Computed values

NaAlI4 (I-4), Ga substituting for Al, 1 in 8 by PET-OMat-S+D3(BJ) (machine-learned potential) → substitution energy 0.69 eV
monoclinic K$_6$H$_2$ClF$_3$ (C2/m, monoclinic) by r2SCAN shifted to the HSE06 gap → onset of direct absorption at 1 per μm 5.47 eV, calculated onset above band gap 0.63 eV, onset of direct absorption at 10 per μm 5.74 eV, direct absorption at 589 nm 0.00 per μm, efficiency of an ideal solar cell 0.5 μm thick by direct absorption 0.0 %
triclinic C$_{12}$H$_8$CuIN$_4$ (P$\bar{1}$, triclinic) by r2SCAN+rVV10 → mean Bader charge (Cu) 0.56 e, mean Bader charge (C) 0.36 e, mean Bader charge (N) -1.30 e, mean Bader charge (H) 0.11 e, mean Bader charge (I) -0.53 e
κ-Hf$_9$W$_4$Ni by r2SCAN → electrons per atom (filled shells, Hf 5d) 3.0, band centre from the Fermi level (filled shells, Hf 5d) -1.66 eV, electrons per atom (filled shells, W 5d) 5.1, band centre from the Fermi level (filled shells, W 5d) -2.08 eV, electrons per atom (filled shells, Ni 3d) 8.8, band centre from the Fermi level (filled shells, Ni 3d) -2.55 eV
Sb2Se2Te (R-3m), W substituting for Sb, 1 in 14 by LDA (remark: doubtful: it includes the strain energy of another functional's geometry) → substitution energy 1.61 eV
triclinic AgCr$_2$F$_7$ (P$\bar{1}$, triclinic) by r2SCAN → largest atomic moment 2.38 μB, magnetisation 0.00 T, lead of parallel spins over the best other order -10 meV per magnetic atom
Ba3O2S (P-3m1), (10-11) surface, ending in half a plane of Ba over O, Ba and S, from the bulk band edges by r2SCAN → surface electron affinity 1.18 eV
tetragonal DyCoSi (P4/nmm, tetragonal) by PET-OMat-S (machine-learned potential) → lowest optical phonon at the zone centre (negative if imaginary) 101.8 cm⁻¹
La2Hf (Immm) by MS0 → volume 29.3 Å³ per atom
Heusler Cu2ZrAl (Fm-3m) by r2SCAN → volume 14.9 Å³ per atom
Cu3Ti-type Cu$_3$Sn, -3.6% biaxial strain in the (010) plane by HISS → calculated band gap 0.00 eV; vs experimental value: unstrained Cu3Sn (Cmcm): band gap = 0 eV (metallic, no gap)
rhombohedral AgInSeTe (R3m, rhombohedral) by PBEsol → volume 30.3 Å³ per atom